[r²SCAN] Al₂MnGe (Cmcm): highest magnetic moment on any atom = 1.91 μ_B, μ_0M_s = 0.00 T, absolute value of the spin polarization at EF = 0.00 %, ferromagnetic stabilization energy relative to the lowest competing magnetic order = -146 meV per magnetic atom
[r²SCAN] Nb2FeCo (R-3m) (remark: the magnetic order is undecided): highest magnetic moment on any atom = 2.72 μ_B, μ_0M_s = 0.02 T, absolute value of the spin polarization at EF = 4 %
[r²SCAN] Co₂MnB (Cm): highest magnetic moment on any atom = 3.38 μ_B, μ_0M_s = 0.00 T, absolute value of the spin polarization at EF = 0.00 %, ferromagnetic stabilization energy relative to the lowest competing magnetic order = -30 meV per magnetic atom
[r²SCAN] MnCa₃N₃ (Cmcm): highest magnetic moment on any atom = 1.56 μ_B, μ_0M_s = 0.00 T, ferromagnetic stabilization energy relative to the lowest competing magnetic order = -33 meV per magnetic atom
[r²SCAN] RuScAg₂O₅ (P2₁/c): highest magnetic moment on any atom = 1.39 μ_B, μ_0M_s = 0.00 T, ferromagnetic stabilization energy relative to the lowest competing magnetic order = -54 meV per magnetic atom
[HSE06] MoFeO₃ (C2/m): highest magnetic moment on any atom = 3.69 μ_B, μ_0M_s = 0.00 T
[r²SCAN] Co₈NbZr₃ (R3m): highest magnetic moment on any atom = 1.50 μ_B, μ_0M_s = 0.67 T, absolute value of the spin polarization at EF = 32 %, ferromagnetic stabilization energy relative to the lowest competing magnetic order = 10 meV per magnetic atom
[r²SCAN] PtNi₂Fe (P4/mmm): highest magnetic moment on any atom = 3.36 μ_B, μ_0M_s = 1.26 T, absolute value of the spin polarization at EF = 55 %, ferromagnetic stabilization energy relative to the lowest competing magnetic order = 88 meV per magnetic atom
[r²SCAN] CoVSi (Pnma): highest magnetic moment on any atom = 1.05 μ_B, μ_0M_s = 0.00 T, ferromagnetic stabilization energy relative to the lowest competing magnetic order = -29 meV per magnetic atom
[r²SCAN+U] monoclinic FePO₄: highest magnetic moment on any atom = 3.90 μ_B, μ_0M_s = 0.00 T, ferromagnetic stabilization energy relative to the lowest competing magnetic order = -29 meV per magnetic atom [observed: FePO4 (Pnma): ordered moment 4.15 μB (for Fe, at 2 K, by neutron diffraction, on a powder)]